Calculated properties

Compound & Symmetry & Case & measured & Functional & Remark & Result \\
\hline
Tb2ReC2 & Pnma & - & - & r²SCAN & - & DOS at E_F 0.37 per eV per atom \\
TlHSe & Pm & - & - & r2SCAN+rVV10 & - & hole effective mass (harmonic mean over directions) 0.250 m_e; G_VRH 6.05 GPa; Hill-averaged Young's modulus 16.55 GPa; isotropic Poisson ratio (VRH) 0.369 \\
Be3AlTi4N7 & P3m1 & (01-12) surface plane & - & r²SCAN & - & γ_surf 2.01 J/m^2 \\
TiAt2 & P-3m1 & - & - & r2SCAN+rVV10 & - & calculated density 7.17 g/cm³; formation energy E_f calculated with spin–orbit coupling (SOC) -0.498 eV per atom \\
ordered Sn0.5Ge0.5OF2 & P-1 & - & - & r2SCAN+rVV10 & - & ΔE_f -2.34 eV per atom \\
AuSnBi & F-43m & - & - & HSE & doubtful: it includes the strain energy of another functional's geometry & relative energy E_rel (reference: I4mm structure) -84.54 meV atom⁻¹ \\
In3Se4 & R-3m & isolated sheet, 1 layer thick & - & DFT-LDA & - & energy of cleavage 0.19 J/m^2 \\
Pb2VO2(SeO3)2Cl & P21 & - & - & r²SCAN & - & ΔE_f -1.47 eV per atom \\
Zr2TiAg2 & Cmmm & - & - & r²SCAN & - & λ_dip (reflectance) 680 nm; reflectance at the dip minimum 60 % \\
Cs2OsO2F4 & C2/m & ε_[001] = -2.4%, uniaxial & - & SevenNet-l3i5 (machine-learned potential) & - & atomic volume 19.8 Å3/atom \\
ordered NaZnGe0.5Sn0.5 & P-6m2 & - & - & LDA+U & - & atomic volume 19.7 Å3/atom \\
BaTi2O5 & Pnma & interstitial H, in the growth that favours it most & - & r2SCAN with HSE06 band edges & - & defect formation energy at the valence band maximum (q = +1) -2.15 eV; defect formation energy at the valence band maximum (q = 0) 1.62 eV; defect formation energy at the valence band maximum (q = -1) 5.95 eV \\
La5MgZn6 & Immm & - & - & r²SCAN & - & calculated energy gap 0.00 eV \\
Hg3PaTe2Cl6 & P21/c & - & - & r2SCAN+rVV10 & - & atomic volume 30.7 Å3/atom \\
TiFeGa5 & P4/mmm & - & - & r2SCAN with spin–orbit coupling & - & Fe orbital magnetic moment (spin quantization axis along a) 0.051 μB \\
YSc2Ir3 & P4/mmm & - & - & r²SCAN & - & Im ε_inter at ħω = 0.5 eV 61; Im ε_inter at ħω = 0.75 eV 64; Im ε_inter at ħω = 1 eV 58; Im ε_inter at ħω = 1.25 eV 35; Im ε_inter at ħω = 1.5 eV 23; Im ε_inter at ħω = 2 eV 11 \\
B1 rubidium bromide & - & - & a = 6.85 Å & vdW-DF3-opt2 & - & unit cell dimension a 6.834 Å \\
Ga8Sn3Te17 & P4 & - & - & r2SCAN+rVV10 & - & atomic volume 31.5 Å3/atom \\
MgCdTe2 & Pm & - & - & r2SCAN+rVV10 and r2SCAN & - & elastic stiffness constant C44 9.0 GPa; elastic stiffness constant C55 7.4 GPa; elastic stiffness constant C66 10.5 GPa; elastic stiffness constant C15 3.2 GPa; elastic stiffness constant C25 -3.6 GPa; elastic stiffness constant C35 -0.2 GPa \\
U2PuO6 & Immm & - & - & r2SCAN+U & - & calculated smallest direct band-gap energy E_g,dir 0.55 eV; calculated band-gap energy (incl. SOC) 0.54 eV \\
Ta3SeBr7 & P3m1 & - & - & r2SCAN+rVV10 & - & atomic volume 25.7 Å3/atom \\
Al3CrS6 & R3 & - & - & r²SCAN & - & VB1–VB2 splitting in the spin channel of the VBM 0.00 eV \\
LuFe2O4 & C2/m & - & LuFe2O4 (R-3m): band gap = 0.5 eV (optical spectroscopy) & HSE & - & calculated smallest direct band-gap energy E_g,dir 0.66 eV \\
VFeNiIr & Pmmm & - & - & r²SCAN & - & V spin moment magnitude (with SOC) 1.30 μB; Fe spin moment magnitude (with SOC) 2.80 μB; Ni spin moment magnitude (with SOC) 0.26 μB; Ir spin moment magnitude (with SOC) 0.28 μB; net spin magnetic moment including spin–orbit interaction 1.73 μB per formula unit \\